Calculated properties

r²SCAN gives Sc₃Mg₃Pt₂ (P4/mmm) a V/N of 20.4 Å^3/atom.

r²SCAN gives Nb₃SiS₆ (P6₃22) a V/N of 18.2 Å^3/atom.

r2SCAN+rVV10 gives Sn (P6222) a V/N of 30.9 Å^3/atom. In the lab, Sn (I41/amd) shows a volume of 27.05 Å³/atom (diffraction).

HSE06 gives UNi2In (Fm-3m) (remark: doubtful: the cells may be in different spin or electronic states, so their differences needn't come from the stated change) a V/N of 16.4 Å^3/atom.

r²SCAN predicts that Mn₂Au₃Si (Cmcm) has a V/N of 17.4 Å^3/atom.

r²SCAN predicts that Cd₆S₅Se (R3m) (at 0.5 GPa) has a V/N of 25.8 Å^3/atom.

r2SCAN+rVV10 predicts that TlCeAlS4 (P21/m) has a V/N of 24.6 Å^3/atom.

r2SCAN+rVV10 predicts that BSCCO-2212 (Sr₂CaBi₂Cu₂O₈) (Ccc2) has a V/N of 14.9 Å^3/atom.

r2SCAN+rVV10 gives K₄Sr(CN₂)₃ (Im-3m) a V/N of 16.6 Å^3/atom.

r2SCAN+U predicts that La₂MoO₅ (P4/m) has a V/N of 15.3 Å^3/atom.

HSE06 gives KNbS₂ (P-6m2) a V/N of 19.9 Å^3/atom. Experimentally, KNbS2 (P63/mmc) has a volume of 19.65 Å³/atom (diffraction).

r²SCAN predicts that spinel ZnGa2O4 (Fd-3m) has a V/N of 10.3 Å^3/atom.